First-principles data

* monoclinic Zn₂MnTa₂O₈ in No. 15: r2SCAN+U slope of ω(P) for the highest-energy phonon 3.1 cm-1/GPa, Grüneisen parameter of the highest-frequency mode 0.53, lowest mode gamma of vibrations at 50 cm-1 or higher -0.27, bulk modulus (K) 143 GPa
* monoclinic InGa₂AlO₆ in No. 15: r²SCAN slope of ω(P) for the highest-energy phonon 4.9 cm-1/GPa, Grüneisen parameter of the highest-frequency mode 1.16, lowest mode gamma of vibrations at 50 cm-1 or higher -1.4, bulk modulus (K) 179 GPa
* cubic antiperovskite MgNi₃C: r²SCAN slope of ω(P) for the highest-energy phonon 6.5 cm-1/GPa, Grüneisen parameter of the highest-frequency mode 2.14, lowest mode gamma of vibrations at 50 cm-1 or higher 0.2, bulk modulus (K) 188 GPa; vs measured: bulk modulus 156.9 GPa (powder, synchrotron XRD in a diamond anvil cell to 32 GPa)
* cubic Si₇C in No. 215: r²SCAN slope of ω(P) for the highest-energy phonon 7.9 cm-1/GPa, Grüneisen parameter of the highest-frequency mode 1.50, lowest mode gamma of vibrations at 50 cm-1 or higher -1.45, bulk modulus (K) 113 GPa
* orthorhombic Ba₇In₃O₂ in No. 65: r²SCAN slope of ω(P) for the highest-energy phonon 12.5 cm-1/GPa, Grüneisen parameter of the highest-frequency mode 1.64, lowest mode gamma of vibrations at 50 cm-1 or higher 0.8, bulk modulus (K) 33 GPa
* orthorhombic Rh₂O₃ in No. 60: r²SCAN slope of ω(P) for the highest-energy phonon 3.8 cm-1/GPa, Grüneisen parameter of the highest-frequency mode 1.52, lowest mode gamma of vibrations at 50 cm-1 or higher 0.62, bulk modulus (K) 262 GPa
* orthorhombic Y₃ScO₆ in No. 36: r²SCAN slope of ω(P) for the highest-energy phonon 3.8 cm-1/GPa, Grüneisen parameter of the highest-frequency mode 0.85, lowest mode gamma of vibrations at 50 cm-1 or higher -0.2, bulk modulus (K) 147 GPa
* C14 Laves phase YbCd₂: r²SCAN slope of ω(P) for the highest-energy phonon 7.0 cm-1/GPa, Grüneisen parameter of the highest-frequency mode 2.05, lowest mode gamma of vibrations at 50 cm-1 or higher 1.4, bulk modulus (K) 52 GPa
* orthorhombic MoO₃ in No. 33: r²SCAN slope of ω(P) for the highest-energy phonon -1.6 cm-1/GPa, Grüneisen parameter of the highest-frequency mode -0.04, bulk modulus (K) 27 GPa
* LaBiCu2O2S2 in P4mm: r²SCAN slope of ω(P) for the highest-energy phonon 4.0 cm-1/GPa, Grüneisen parameter of the highest-frequency mode 0.75, lowest mode gamma of vibrations at 50 cm-1 or higher 0.75, bulk modulus (K) 87 GPa
* sulvanite-type Cu₃TaTe₄: r2SCAN+rVV10 slope of ω(P) for the highest-energy phonon 2.2 cm-1/GPa, Grüneisen parameter of the highest-frequency mode 0.38, lowest mode gamma of vibrations at 50 cm-1 or higher -0.3, bulk modulus (K) 38 GPa
* zeta-Mn₂N in No. 60: r²SCAN (remark: In frozen waves, with the same functional and other k-points, the mode nearest to the one at 492 cm⁻¹ lies at 472, so that frequency is doubtful; In frozen waves, with the same functional and other k-points, the mode nearest to the one at 493 cm⁻¹ lies at 472, so that frequency is doubtful; In frozen waves, with the same functional and other k-points, the mode nearest to the one at 504 cm⁻¹ lies at 472, so that frequency is doubtful; In frozen waves, with the same functional and other k-points, the mode nearest to the one at 513 cm⁻¹ lies at 538, so that frequency is doubtful) slope of ω(P) for the highest-energy phonon 6.2 cm-1/GPa, Grüneisen parameter of the highest-frequency mode 1.28, lowest mode gamma of vibrations at 50 cm-1 or higher 0.8, bulk modulus (K) 110 GPa
* tetragonal Na₂ZnGe₂Se₆ in No. 140: r2SCAN+rVV10 slope of ω(P) for the highest-energy phonon 2.5 cm-1/GPa, Grüneisen parameter of the highest-frequency mode 0.17, lowest mode gamma of vibrations at 50 cm-1 or higher 0.0, bulk modulus (K) 21 GPa
* monoclinic GaNbO₄ in No. 12: r²SCAN slope of ω(P) for the highest-energy phonon 5.7 cm-1/GPa, Grüneisen parameter of the highest-frequency mode 1.16, lowest mode gamma of vibrations at 50 cm-1 or higher -1.11, bulk modulus (K) 188 GPa
* Y3Ni4B4C3 in I4/mmm: r²SCAN slope of ω(P) for the highest-energy phonon 6.4 cm-1/GPa, Grüneisen parameter of the highest-frequency mode 0.90, lowest mode gamma of vibrations at 50 cm-1 or higher 0.6, bulk modulus (K) 179 GPa
* Aurivillius-phase Bi₂W₂O₉ in No. 60: r²SCAN slope of ω(P) for the highest-energy phonon 3.1 cm-1/GPa, Grüneisen parameter of the highest-frequency mode 0.20, bulk modulus (K) 68 GPa